DFT results

compound & symmetry & functional & result & lab value \\
\hline
Sc2Ni3Rh3 & Pmmm & DFT (r2SCAN) & unscreened Drude ħω_p 4.51 eV; lowest of the three principal unscreened plasma energies 4.27 eV; lowest plasmon frequency 10.81 eV; solar-weighted absorptance of an optically thick sample 39 %; T_lum (film thickness 10 nm) 19 %; spectral width of the hyperbolic regime 0.00 eV & - \\
tetragonal La2ScAu3Ga4 & P-4m2 & DFT (r2SCAN) & unscreened Drude ħω_p 3.69 eV; lowest of the three principal unscreened plasma energies 2.46 eV; lowest plasmon frequency 12.96 eV; plasmonic quality factor −ε1/ε2 at 633 nm 0.11; solar-weighted absorptance of an optically thick sample 41 %; T_lum (film thickness 10 nm) 27 % & - \\
tetragonal HoRhIn5 & P4/mmm & DFT (r2SCAN) & unscreened Drude ħω_p 4.96 eV; lowest of the three principal unscreened plasma energies 4.20 eV; lowest plasmon frequency 12.40 eV; plasmonic quality factor −ε1/ε2 at 633 nm 0.05; solar-weighted absorptance of an optically thick sample 39 %; T_lum (film thickness 10 nm) 18 % & - \\
monoclinic CuAuO2 & C2/m & DFT (r2SCAN) & unscreened Drude ħω_p 2.97 eV; lowest of the three principal unscreened plasma energies 1.14 eV; lowest plasmon frequency 7.50 eV; plasmonic quality factor −ε1/ε2 at 633 nm 0.04; solar-weighted absorptance of an optically thick sample 58 %; T_lum (film thickness 10 nm) 51 % & - \\
tetragonal V3Mo2Pd & P4/mmm & DFT (r2SCAN) & unscreened Drude ħω_p 3.52 eV; lowest of the three principal unscreened plasma energies 2.50 eV; lowest plasmon frequency 11.55 eV; plasmonic quality factor −ε1/ε2 at 633 nm 0.36; solar-weighted absorptance of an optically thick sample 33 %; T_lum (film thickness 10 nm) 16 % & - \\
L21 GdCu2In & - & DFT (r2SCAN) & unscreened Drude ħω_p 4.18 eV; lowest of the three principal unscreened plasma energies 4.13 eV; lowest plasmon frequency 12.70 eV; plasmonic quality factor −ε1/ε2 at 633 nm 0.34; solar-weighted absorptance of an optically thick sample 44 %; T_lum (film thickness 10 nm) 34 % & - \\
tetragonal Zr3RuCu2 & P4/mmm & DFT (r2SCAN) & unscreened Drude ħω_p 3.79 eV; lowest of the three principal unscreened plasma energies 2.58 eV; lowest plasmon frequency 13.90 eV; plasmonic quality factor −ε1/ε2 at 633 nm 0.14; solar-weighted absorptance of an optically thick sample 43 %; T_lum (film thickness 10 nm) 28 % & - \\
tetragonal Fe3Co & I4/mmm & DFT (r2SCAN) & unscreened Drude ħω_p 5.90 eV; lowest plasmon frequency 7.05 eV; plasmonic quality factor −ε1/ε2 at 633 nm 0.13; solar-weighted absorptance of an optically thick sample 38 %; T_lum (film thickness 10 nm) 23 %; spectral width of the hyperbolic regime 0.00 eV & - \\
orthorhombic GeTe3 & Pmm2 & r²SCAN+rVV10 & unscreened Drude ħω_p 7.63 eV; lowest of the three principal unscreened plasma energies 6.97 eV; lowest plasmon frequency 5.92 eV; plasmonic quality factor −ε1/ε2 at 633 nm 0.44; solar-weighted absorptance of an optically thick sample 25 %; T_lum (film thickness 10 nm) 16 % & - \\
orthorhombic TaRu3 & Pnma & DFT (r2SCAN) & unscreened Drude ħω_p 3.96 eV; lowest of the three principal unscreened plasma energies 3.12 eV; lowest plasmon frequency 10.98 eV; plasmonic quality factor −ε1/ε2 at 633 nm 0.03; solar-weighted absorptance of an optically thick sample 31 %; T_lum (film thickness 10 nm) 10 % & - \\
CuCoCr4S8 & F-43m & DFT (r2SCAN) & unscreened Drude ħω_p 1.58 eV; lowest plasmon frequency 0.76 eV; transparency window width above the plasmon energy 0.00 eV; solar-weighted absorptance of an optically thick sample 69 %; T_lum (film thickness 10 nm) 55 %; avg. Im ε_inter for λ from 800 to 2500 nm 7.6 & - \\
hexagonal LaMgPt & P-62m & DFT (r2SCAN) & unscreened Drude ħω_p 3.30 eV; lowest of the three principal unscreened plasma energies 2.88 eV; plasmonic quality factor −ε1/ε2 at 633 nm 0.46; solar-weighted absorptance of an optically thick sample 39 %; T_lum (film thickness 10 nm) 34 %; avg. Im ε_inter for λ from 800 to 2500 nm 38 & - \\
cubic lutetium dodecaboride & Fm-3m & DFT (r2SCAN) & unscreened Drude ħω_p 5.45 eV; lowest plasmon frequency 1.58 eV; transparency window width above the plasmon energy 0.00 eV; solar-weighted absorptance of an optically thick sample 51 %; T_lum (film thickness 10 nm) 47 %; avg. Im ε_inter for λ from 800 to 2500 nm 4.5 & plasma energy 4.9 eV (fit to optical spectra) \\
orthorhombic Hf3C2N & Immm & DFT (r2SCAN) & unscreened Drude ħω_p 5.86 eV; lowest of the three principal unscreened plasma energies 5.60 eV; lowest plasmon frequency 22.13 eV; solar-weighted absorptance of an optically thick sample 49 %; T_lum (film thickness 10 nm) 58 %; spectral width of the hyperbolic regime 0.00 eV & - \\
NiCu3 & R-3m & DFT (r2SCAN) & unscreened Drude ħω_p 6.48 eV; plasmonic quality factor −ε1/ε2 at 633 nm 0.76; solar-weighted absorptance of an optically thick sample 29 %; T_lum (film thickness 10 nm) 28 %; spectral width of the hyperbolic regime 0.00 eV; avg. Im ε_inter for λ from 800 to 2500 nm 32 & - \\
monoclinic Ba3Pt2Bi4 & C2/m & r²SCAN+rVV10 & unscreened Drude ħω_p 1.54 eV; lowest of the three principal unscreened plasma energies 0.97 eV; lowest plasmon frequency 10.63 eV; solar-weighted absorptance of an optically thick sample 54 %; T_lum (film thickness 10 nm) 29 %; spectral width of the hyperbolic regime 0.00 eV & - \\
trigonal Mg2InSb2 & P-3m1 & r²SCAN+rVV10 & unscreened Drude ħω_p 3.65 eV; lowest of the three principal unscreened plasma energies 3.34 eV; lowest plasmon frequency 13.15 eV; onset of interband transitions 0.57 eV; solar-weighted absorptance of an optically thick sample 53 %; T_lum (film thickness 10 nm) 23 % & - \\
triclinic Zn6Ga2Al & P-1 & DFT (r2SCAN) & unscreened Drude ħω_p 9.77 eV; lowest of the three principal unscreened plasma energies 8.74 eV; lowest plasmon frequency 13.27 eV; plasmonic quality factor −ε1/ε2 at 633 nm 1.3; solar-weighted absorptance of an optically thick sample 13 %; T_lum (film thickness 10 nm) 10 % & - \\
cubic LaRh4In & F-43m & DFT (r2SCAN) & unscreened Drude ħω_p 3.73 eV; lowest plasmon frequency 10.64 eV; plasmonic quality factor −ε1/ε2 at 633 nm 0.29; solar-weighted absorptance of an optically thick sample 35 %; T_lum (film thickness 10 nm) 18 %; avg. Im ε_inter for λ from 800 to 2500 nm 53 & - \\
Ag2GaAl3 & P63/mmc & DFT (r2SCAN) & unscreened Drude ħω_p 6.65 eV; lowest of the three principal unscreened plasma energies 5.04 eV; lowest plasmon frequency 13.56 eV; plasmonic quality factor −ε1/ε2 at 633 nm 1.1; solar-weighted absorptance of an optically thick sample 18 %; T_lum (film thickness 10 nm) 11 % & - \\
hexagonal YNi3AuB & P6/mmm & DFT (r2SCAN) & unscreened Drude ħω_p 4.11 eV; lowest of the three principal unscreened plasma energies 3.67 eV; plasmonic quality factor −ε1/ε2 at 633 nm 0.31; solar-weighted absorptance of an optically thick sample 39 %; T_lum (film thickness 10 nm) 28 %; spectral width of the hyperbolic regime 0.00 eV & - \\
tetragonal Sr2CaAuN & P4/mmm & r²SCAN+rVV10 & unscreened Drude ħω_p 3.26 eV; lowest of the three principal unscreened plasma energies 3.15 eV; lowest plasmon frequency 9.28 eV; solar-weighted absorptance of an optically thick sample 54 %; T_lum (film thickness 10 nm) 70 %; spectral width of the hyperbolic regime 0.00 eV & - \\
orthorhombic LaCuGe2 & Cmcm & DFT (r2SCAN) & unscreened Drude ħω_p 3.62 eV; lowest of the three principal unscreened plasma energies 2.57 eV; lowest plasmon frequency 14.56 eV; plasmonic quality factor −ε1/ε2 at 633 nm 0.08; solar-weighted absorptance of an optically thick sample 42 %; T_lum (film thickness 10 nm) 24 % & - \\
hexagonal LaRh3Pd2 & P6/mmm & DFT (r2SCAN) & unscreened Drude ħω_p 4.64 eV; lowest of the three principal unscreened plasma energies 4.29 eV; lowest plasmon frequency 9.81 eV; plasmonic quality factor −ε1/ε2 at 633 nm 0.49; solar-weighted absorptance of an optically thick sample 32 %; T_lum (film thickness 10 nm) 20 % & - \\